First-principles data

Q: What does PET-MAD-S 1.6+D3(BJ) (machine-learned potential) give for an isolated sheet of InSbSeTe2 in R3m (N = 3 layers)?
A: The cleavage energy Ecl is 0.39 J m⁻².

In the lab, PdAs2O6 (P-31m) shows an ordered moment of 1.92 μB (for Pd, at 5 K, by neutron diffraction, on a powder).
Task: estimate the r2SCAN meta-GGA result for PdAs2O6 in P-31m.
Answer: largest atom-resolved magnetic moment 1.36 Bohr magnetons, Js 0.00 T and ferromagnetic stabilization energy relative to the lowest competing magnetic order -48.8 meV per magnetic atom

Task: estimate the HSE06+D3 result for Ga(NH2)F2 in Imm2.
Answer: formation energy per atom -1.55 eV per atom

Experiment gives LaNi2P2 (I4/mmm) a = 4.014, c = 9.647 Å (room-temperature powder XRD).
Q: What does GGA-PBEsol give for LaNi2P2 in I4/mmm?
A: The mass density is 7.086 g/cm^3, the average nearest-neighbour interatomic distance is 2.438 Å, the lattice parameter a is 3.959 Å, the cell parameter along the c axis is 9.517 Å and the average nearest-neighbor distance at the 16-coordinate La site is 3.079 Å.

Q: What does GW (G₀W₀@HSE06) give for Na4TeO5 in I4 (start: HSE06)?
A: The theoretical VBM–CBM gap is 5.21 eV.

Q: What does r2SCAN meta-GGA give for Rb2LiGaF6 in R-3m?
A: The mass density is 4.30 g/cm^3, the E_hull (compound itself excluded from the hull) is -25 meV/atom and the cohesive energy (E_coh) is 4.22 eV per atom.

Task: estimate the r2SCAN+rVV10, from the Fermi surface result for Ac3ZrSb3Te2 in P63/mcm.
Answer: mean plasma frequency 0.83 eV

When Ga2O3 (β, monoclinic, C2/m) is measured, the formation enthalpy is -1089.1 kJ/mol.
Q: What does HSE06 hybrid DFT give for α-Ga2O3 in R-3c?
A: The formation energy per atom is -1.93 eV per atom.

Q: What does GGA-PBE give for Ag3F13 in P-1?
A: The mass density is 3.38 g/cm^3, the E_hull (compound itself excluded from the hull) is 58 meV/atom and the cohesive energy (E_coh) is 2.13 eV per atom.

Task: estimate the GGA-PBEsol result for ScTaO4 in Pc (P = 6 GPa).
Answer: wavenumber of the lowest-lying optical phonon at the Brillouin zone centre (negative if imaginary) 137.3 cm^-1, one-third of the trace of the high-frequency dielectric tensor 5.672 and directionally averaged long-wavelength refractive index 2.382

When Mn2TeO6 (P42/mnm) is measured, the density is 5.72 g/cm³ (trirutile, powder, X-ray density).
Task: estimate the GGA-PBE result for Mn2TeO6 in P42/mnm.
Answer: mass density 5.66 g/cm^3, E_hull (compound itself excluded from the hull) 77 meV/atom and cohesive energy (E_coh) 4.59 eV per atom

Q: What does GGA-PBEsol give for GaAl2P2Sb in P3m1?
A: The K0 is 73 GPa.

Q: What does GGA-PBE give for LaNiC2 in Amm2?
A: The density of states within about 0.2 eV of the Fermi energy is 0.525 states/eV per atom and the Fermi velocity averaged over the Fermi surface is 2.836 10⁵ m/s.

Task: estimate the DFT-LDA result for L12 LaPd3 in Pm-3m.
Answer: formation energy per atom -0.78 eV per atom

As measured, Sr (fcc, Fm-3m) has a Young's modulus of 15.7 GPa (300 K, annealed). As measured, Sr (α (A1), Fm-3m) has a shear modulus of 6.03 GPa (298 K).
Task: estimate the GGA-PBEsol result for Sr in Im-3m.
Answer: density of states within about 0.2 eV of the Fermi energy 1.119 states/eV per atom, Fermi velocity averaged over the Fermi surface 2.897 10⁵ m/s, G_VRH 7.11 GPa, Hill-averaged Young's modulus 17.94 GPa, C11 15.25 GPa and C12 11.13 GPa

Q: What does MACE-MPA-0 (machine-learned potential) give for NaNGeO in R3m (remark: without LO-TO splitting)?
A: The highest-frequency Γ mode without LO–TO splitting is 879 cm^-1.

Q: What does PBE+SOC give for hcp Mg?
A: The density of states within about 0.2 eV of the Fermi energy is 0.414 states/eV per atom and the Fermi velocity averaged over the Fermi surface is 9.953 10⁵ m/s.

In experiments on ZnO (wurtzite, P63mc) at ambient pressure, a = 3.247 Å (4 K, X-ray powder diffraction). In experiments on ZnO (zincite, P63mc) at ambient pressure, the density is 5.606 g/cm³.
Q: What does GGA-PBEsol give for ZnO (P = 12 GPa)?
A: The lattice parameter a is 3.157 Å, the cell parameter along the c axis is 5.096 Å, the mass density is 6.144 g/cm^3, the average nearest-neighbour interatomic distance is 1.924 Å, the minimum distance from Zn to its nearest neighbors is 1.924 Å and the distance from zinc to the furthest atom in its first coordination sphere is 1.931 Å.

Task: estimate the HSE06 with spin-orbit coupling result for CsK2Sb in Fm-3m.
Answer: difference between the direct and fundamental band gaps (HSE06+SOC) 0.00 eV and SOC-induced band gap narrowing (HSE06) 0.18 eV

Q: What does PET-MAD-S 1.6 (machine-learned potential) give for Ru2RhPt in P4mm?
A: The formation energy per atom is 0.01 eV per atom.

Task: estimate the PET-OMAD-S (machine-learned potential) result for CaC2 in I4/mmm (biaxially strained by +2.4% in the (100) plane).
Answer: strain-induced change in total energy 9.456 meV/atom and average in-plane stress (tensile positive) 3.846 GPa

Q: What does r2SCAN meta-GGA give for Pb2HgWO6 in C2?
A: The mass density is 9.16 g/cm^3 and the cohesive energy (E_coh) is 4.67 eV per atom.

Q: What does r2SCAN+rVV10 give for SrHgSiSe4 in Ama2?
A: The formation energy per atom is -1.00 eV per atom.

Task: estimate the r2SCAN meta-GGA result for ZrMoGe in I4/mmm.
Answer: total magnetic moment per atom 0.00 μ_B/atom

Task: estimate the GGA-PBEsol result for Mg3HgSe4 in P-43m.
Answer: formation energy per atom -0.95 eV per atom

Q: What does r2SCAN+rVV10 give for an isolated sheet of graphite (C) in P63/mmc (1L nanosheet)?
A: The cleavage energy Ecl is 0.36 J m⁻².

Task: estimate the PET-OMat-S (machine-learned potential) result for neutral Cu on the Ag site in AgCuO in Cmme (pure-element reservoirs, 24-atom supercell).
Answer: E_form -0.30 eV

Q: What does r2SCAN meta-GGA give for Sr3Ni2O5F2 in I4/mmm?
A: The mass density is 5.28 g/cm^3, the E_hull (compound itself excluded from the hull) is 89 meV/atom, the cohesive energy (E_coh) is 5.04 eV per atom and the density of states at the Fermi level is 0.13 per eV per atom.

Q: What does GGA-PBEsol give for orthorhombic NiGe(010) surface (film thickness 3.4 Å)?
A: The surface formation energy is 1.50 J m⁻².

Task: estimate the PBEsol+DMFT at 600 K, paramagnetic result for La2Be2MnO7 in P21212 (double counting: following, kelvin: 600).
Answer: theoretical energy gap of the paramagnetic state from dynamical mean-field theory 1.2 eV, largest long-lived local moment along one axis in paramagnetic DMFT 2.9 Bohr magnetons and maximum DMFT instantaneous local moment √⟨m_z²⟩ 3.10 Bohr magnetons

Task: estimate the MACE-MPA-0+D3(BJ) (machine-learned potential) result for LiCuAg6O4 in C2.
Answer: K0 91 GPa

Q: What does r2SCAN meta-GGA give for Zn2BeTe3 in Cc?
A: The conduction-band effective mass is 0.31 m0.